rhombohedral LaMgAu4Sn2 [R-3m] was studied in DFT (r2SCAN), where its wavelength (dip in reflectance) equals 470 nm and its reflectance (dip in reflectance) equals 56 %. Within DFT (r2SCAN), Al on Si's site in hydrogenated amorphous silicon, with 10% H (mean over sites) (remark: the same calculation in HSE06 failed its lab check in oxides; a learned potential made the glass) is found to have a transition level above valence band (0/-1) of 0.32 eV. Rb$_{2}$ZnGeSe$_{4}$ [I$\bar{4}$2m] was studied in r2SCAN+rVV10, where its bulk over shear modulus equals 1.68, its longitudinal sound speed equals 3.25 km/s, its transverse sound speed equals 1.87 km/s, its mean sound speed equals 2.08 km/s, its Debye temperature equals 205 K and its minimum lattice thermal conductivity equals 0.43 W/(m K). The (001) face of RbCrO$_{3}$Cl [P2$_{1}$/c] (top layer O, then O) was studied in DFT (r2SCAN), where its surface energy equals 0.1 J/m2. Within DFT (r2SCAN), La$_{7}$Ru$_{2}$Au$_{2}$ [Imm2] is found to have a field gradient Vzz (Ru) of -12.6 ×10²¹ V/m², a field gradient's asymmetry (Ru) of 0.63, a quadrupole coupling size (Ru) of 140 MHz and a highest NQR line (Ru) of 39.4 MHz. triclinic C7H16AgN3O4 [P-1] was studied in r2SCAN+rVV10, where its field gradient Vzz (Ag) equals -26.9 ×10²¹ V/m² and its field gradient's asymmetry (Ag) equals 0.08. Within DFT (r2SCAN), Sc6MnCu5 [Immm] is found to have a nearest neighbours (Sc–Cu) of 2.72 Å and a nearest neighbours (Sc–Mn) of 2.86 Å. NaLa$_{2}$(CO$_{3}$)$_{3}$F [P$\bar{6}$m2] was studied in hybrid DFT (HSE06), where its calculated least direct gap equals 6.01 eV. Within DFT (r2SCAN), Ni$_{3}$Si$_{2}$ [Pnma] is found to have a mean Bader charge (Ni) of -0.34 e and a mean Bader charge (Si) of 0.51 e. A nearest-neighbor Y$_{\mathrm{Zr}}$–Y$_{\mathrm{Zr}}$ pair in HfZrO$_{4}$ [Pc] (ordered alloy structure) was studied in PBE0 (remark: the host may rearrange around Y_Zr–Y_Zr(+1)), where its transition level above valence band (+1/0) equals 0.97 eV. Nb2VFe [P4/mmm] was studied in DFT (r2SCAN), where its plasma frequency equals 5.82 eV, its rms Fermi velocity equals 5.06 ×10⁵ m/s, its resistivity times mean free path equals 8.04 ×10⁻¹⁶ Ω m², its lowest plasma frequency equals 5.40 eV, its highest plasma frequency equals 6.02 eV and its resistivity times mean free path along best axis equals 7.47 ×10⁻¹⁶ Ω m². Y2RuAgC [P4/mmm] was studied in DFT (r2SCAN) (remark: metallic, and in good metals electrons carry most of the heat), where its bulk over shear modulus equals 1.99, its longitudinal sound speed equals 5.34 km/s, its transverse sound speed equals 2.93 km/s, its mean sound speed equals 3.26 km/s, its Debye temperature equals 362 K and its minimum lattice thermal conductivity equals 0.87 W/(m K). Ni$_{2}$Mn$_{3}$O$_{8}$ [C2/m] (temperature: 300 K) was studied in r2SCAN+U, where its lattice thermal conductivity (a) equals 17 W/(m K), its lattice thermal conductivity (b) equals 32 W/(m K) and its lattice thermal conductivity (c) equals 33 W/(m K). Ta$_{2}$Nb$_{5}$V [I4/mmm] was studied in DFT (r2SCAN), where its electrons per atom (filled shells, Ta 5d) equals 3.9, its band centre from the Fermi level (filled shells, Ta 5d) equals -1.73 eV, its electrons per atom (filled shells, Nb 4d) equals 4.3, its band centre from the Fermi level (filled shells, Nb 4d) equals -1.73 eV, its electrons per atom (filled shells, V 3d) equals 3.8 and its band centre from the Fermi level (filled shells, V 3d) equals -1.38 eV. Al$_{3}$BN$_{4}$ [Cm] was studied in HSE06 with spin-orbit coupling where it matters, at 300 K, where its density-of-states mass of the holes in HSE06 equals 2.08 mₑ. GdMgPd [P-62m] was studied in DFT (r2SCAN), where its volume equals 22 Å³/atom. In experiments on it, the volume is 21.88 Å³/atom (diffraction). MgTe$_{6}$O$_{13}$ [R$\bar{3}$] (temperature: 600 K) was studied in DFT (r2SCAN), where its cubic forces at classical thermal displacements percent of harmonic equals 21, its four phonon percent of heat carrying phonons scattering equals 19 and its tunnelling percent of conductivity equals 55. TmMn$_{12}$ [I$\bar{4}$m2] was studied in DFT (r2SCAN) (remark: 4f moments left out), where its log moment slope with log volume equals 0.74 and its hydrostatic bulk modulus equals 67.4 GPa. Sc4PtCu3 [R-3m] was studied in DFT (r2SCAN), where its nearest neighbours (Sc–Cu) equals 2.77 Å and its nearest neighbours (Sc–Pt) equals 2.81 Å. Within PBEsol+SOC, AgGeP [R3m] (on the lattice of AuGeP) is found to have a calculated smallest direct gap of 1.091 eV. Within r2SCAN with HSE06 band edges, S vacancy in CuBSeS [Cc] is found to have an emission width at 300 K (hole capture at charge -1) of 0.27 eV. BaFeGe2 [C2/m] was studied in DFT (r2SCAN), where its plasma frequency equals 2.09 eV, its rms Fermi velocity equals 3.03 ×10⁵ m/s, its resistivity times mean free path equals 36.5 ×10⁻¹⁶ Ω m², its lowest plasma frequency equals 1.62 eV, its highest plasma frequency equals 2.70 eV and its resistivity times mean free path along best axis equals 21.0 ×10⁻¹⁶ Ω m². Positive charge carriers (holes) in Bi$_{2}$WO$_{4}$(TeO$_{3}$)$_{2}$ [C2/c] was studied in HSE06 with spin–orbit coupling, where its highest power factor over relaxation time (300 K) equals 7.2 ×10¹⁰ W/(m K² s), its highest power factor over relaxation time (600 K) equals 12 ×10¹⁰ W/(m K² s) and its highest power factor over relaxation time (900 K) equals 14 ×10¹⁰ W/(m K² s). Within DFT (r2SCAN), Mn$_{2}$Ge [P6$_{3}$/mmc] (temperature: 600 K) (remark: metallic, and in good metals electrons carry most of the heat; the lattice part leaves out scattering by electrons, so may be too high) is found to have a lattice thermal conductivity of 2.3 W/(m K), an isotopically pure lattice thermal conductivity of 2.3 W/(m K), a lattice thermal conductivity in 100 nm grains of 2.1 W/(m K), a lattice thermal diffusivity of 0.81 mm²/s, an isochoric heat capacity of 2.83 MJ/(m³ K) and a heat capacity weighted anharmonic linewidth percent of frequency of 4.4.